Simulation summary

intermetallic NiCuGa2 (No. 62); r2SCAN meta-GGA; formation energy from the elements -0.20 eV/atom
calcium nickel manganese oxide (Ca3NiMnO6) (No. 167); LAK (remark: not the ground state); computed band gap 2.56 eV
thallium holmium sulfide (TlHoS2) (No. 166); r²SCAN+rVV10; electron band mass 0.95 m_0
lanthanum magnesium iridium silicide (La2MgIr3Si4) (No. 115); r2SCAN meta-GGA; absorptive part of the interband relative permittivity at 0.5 eV 59; absorptive part of the interband relative permittivity at 0.75 eV 56; absorptive part of the interband relative permittivity at 1 eV 35; absorptive part of the interband relative permittivity at 1.25 eV 27; absorptive part of the interband relative permittivity at 1.5 eV 21; absorptive part of the interband relative permittivity at 2 eV 11
C13H8CuN7S (No. 11); r²SCAN+rVV10; energy above the hull (EAH) 315 meV atom⁻¹; energy of cohesion 5.18 eV/atom; density 1.89 g/cm³
YAgNiB2C (No. 119); r2SCAN meta-GGA; density 6.545 g/cm³; avg. NN distance rNN 1.906 Å; cell length a 3.630 Å; unit-cell edge length c 11.13 Å; average distance from the Ag site to its 4 nearest neighbors 2.248 Å
BaMgAsF (No. 129), self-trapped hole (STH); r2SCAN meta-GGA (remark: no self-trapped carrier was found); polaron stabilization energy 0.00 eV
cesium copper zirconium sulfide (CsCuZrS3) (No. 63), r²SCAN-relaxed geometry; DD-RSH-CAM with spin-orbit coupling; computed band gap 1.99 eV; vs experimental value: band gap = 1.42 eV (diffuse reflectance)
samarium chromium boride (SmCrB4) (No. 55); r2SCAN meta-GGA; shear modulus G 201 GPa; modulus of elasticity 450 GPa; Poisson's ratio 0.12; density 6.64 g/cm³; bulk modulus under hydrostatic loading 197 GPa; universal anisotropic index 0.08
sodium lithium vanadium chloride (Na2LiVCl6) (No. 146); HSE06 hybrid DFT; computed band gap 2.97 eV
europium(II) hydride (EuH2) (No. 62); r²SCAN and HSE06; highest polar longitudinal optical phonon frequency 1129 cm^-1
amorphous Ga–Ge–Se (29 at.% Ga, 13 at.% Ge and 58 at.% Se); r²SCAN+rVV10 (remark: a learned potential made the glass; this method failed its lab check; its conductivities tend to be low); Allen–Feldman thermal conductivity κAF at T = 600 K 0.228 W m⁻¹ K⁻¹
TiRhGa5 (P4/mmm); r2SCAN meta-GGA; shear modulus G 44.8 GPa; modulus of elasticity 119 GPa; Poisson's ratio 0.33; density 7.43 g/cm³; bulk modulus under hydrostatic loading 119 GPa; universal anisotropic index 0.48
B2PN (No. 187), ordered Pmm2 structure with 0% unlike-atom pairs; B3PW91 (remark: doubtful: it includes the strain energy of another functional's geometry); ΔE relative to the Amm2 configuration 426.9 meV atom⁻¹
palladium vanadium oxide (PdV2O6) (No. 15), for T = 600 K; r2SCAN meta-GGA; κL,a 2.4 W m⁻¹ K⁻¹; κL along b 1.7 W m⁻¹ K⁻¹; κL,c 2.3 W m⁻¹ K⁻¹
Ti4Mn3Al (P4/mmm); r²SCAN with spin–orbit coupling; μ₀M_spin 0.17 T
lithium beryllium zirconium fluoride (Li6BeZrF12) (No. 141); r2SCAN meta-GGA (remark: has imaginary modes); largest imaginary phonon frequency -88 cm^-1; phonon cutoff frequency 848 cm^-1
silver copper fluoride (Ag2CuF4) (No. 12); r2SCAN meta-GGA; computed rate of change of the minimum vertical gap with the natural logarithm of volume 0.03 eV; relative change in magnetic moment per unit volumetric strain, (dM/M)/(dV/V) 0.04; bulk modulus under hydrostatic loading 54.1 GPa
W2GeC (No. 194), keeping the Nb2GeC lattice; HSE06 hybrid DFT; lowest Γ-point phonon frequency excluding acoustic modes (imaginary reported as negative) 42.13 cm^-1
intermetallic MnCoAl2 (No. 123); r2SCAN meta-GGA; main component Vzz of the EFG tensor at Mn 3.96 ×10²¹ V/m²; ηQ(Mn) 0.00; magnitude of CQ(Mn) 31.6 MHz; highest zero-field quadrupole resonance frequency of the Mn nuclei 9.48 MHz; main component Vzz of the EFG tensor at Co 1.15 ×10²¹ V/m²; ηQ(Co) 0.00
strontium iridium silicide (SrIrSi) (No. 198), Ge dopant on a Si site, 1-in-8 replacement; r2SCAN meta-GGA; density of states N(E) averaged over approximately EF ± 0.4 eV 0.555 states/eV per atom
sodium nickel osmium oxide (Na3NiOs2O9) (No. 164); r²SCAN+U; Ni 3d projected DOS at the Fermi level (states/eV per Ni atom) 0.051; Os 5d projected DOS at the Fermi level (states/eV per Os atom) 0.59; O 2p projected DOS at the Fermi level (states/eV per O atom) 0.15
yttrium cobalt germanide (YCoGe2) (No. 71); r2SCAN meta-GGA; absorptive part of the interband relative permittivity at 0.5 eV 44; absorptive part of the interband relative permittivity at 0.75 eV 36; absorptive part of the interband relative permittivity at 1 eV 28; absorptive part of the interband relative permittivity at 1.25 eV 21; absorptive part of the interband relative permittivity at 1.5 eV 18; absorptive part of the interband relative permittivity at 2 eV 16
wolframite-type indium niobate, F dopant on an O site, 4g site at (0.24, 0.12, 0.6); r²SCAN with HSE06 band edges (remark: further charges may be stable); trap level Et − Ev (+1/0) 3.89 eV
Al0.125Ga0.875As0.1875Sb0.8125/InAs heterojunction, strained to InAs (110); HSE06 with spin–orbit coupling; ΔEc (InAs relative to Al0.125Ga0.875As0.1875Sb0.8125) -0.748 eV; ΔEv (Al0.125Ga0.875As0.1875Sb0.8125 relative to InAs) 0.494 eV; computed Eg(Al0.125Ga0.875As0.1875Sb0.8125) 0.554 eV; computed Eg(InAs) 0.300 eV
SrAg2SiSe2S2 (C2); HSE06 with spin–orbit coupling; intrinsic S at 900 K -158 uV/K
SrAg2GeS4 (No. 121); r2SCAN meta-GGA; total magnetic moment per atom 0.00 μB per atom
Ga2Al4Sb3As3 (No. 156); GAM; V/N 27.6 Å^3/atom
gallium bismuth phosphide (Ga2BiP) (No. 122); r²SCAN+rVV10; B/G 1.62; longitudinal sound velocity 4.28 km s⁻¹; transverse sound velocity 2.49 km s⁻¹; vm 2.76 km s⁻¹; θD 281 K; minimum lattice contribution to the thermal conductivity 0.60 W m⁻¹ K⁻¹
cadmium orthosilicate (Cd2SiO4) (No. 70); DFT-LDA; V/N 12.0 Å^3/atom
hafnium titanium oxide (HfTi2O6) (No. 60); HSE06 hybrid DFT; computed band gap 4.91 eV
monolayer MoTe2 on Rh(110); r²SCAN+rVV10 with HSE06 band edges (remark: this method failed a lab check: a barrier's change between two contacts, against spectra); n-SBH 0.758 eV; p-SBH 0.618 eV